Simulation summary

Compound	Space group	Case	Method	Remark	Cell volume per atom [A^3/atom]	measured
Co3Au7	C2/m, #12	-	EAM (force field)	-	15.2	-
Heusler TmAu2In	Fm-3m	-	r2SCAN meta-GGA	-	20.3	volume 20.14 Å³/atom (diffraction)
MgAuO2	C2/m	-	r2SCAN meta-GGA	-	12.1	-
Sc5Ag4Sn	P4/mmm, #123	-	DFT (PBEsol)	-	19.9	-
Sc2GeSb	Cmcm	-	r2SCAN meta-GGA	-	22.2	-
AmCm(PO4)2	I-4m2, #119	-	r2SCAN meta-GGA	-	13.0	-
SrAg2GeS2Se2	P1, #1	-1% biaxial strain parallel to (010)	HSE06 hybrid DFT	-	24.4	-
W3Rh5	Amm2, #38	-	r2SCAN meta-GGA	-	14.3	-
TiNbF6	Fm-3m, #225	-	WC	-	16.2	-
Ca2HfZrP4	P2/m	-	PET-MAD-S 1.6 (machine-learned potential)	-	21.1	-
Mn3Rh	Pm-3m	+2.25% biaxial strain in the (001) plane	AM05	doubtful	11.4	-
Fe13Si3	Pm-3m, #221	-	r2SCAN meta-GGA	-	11.3	-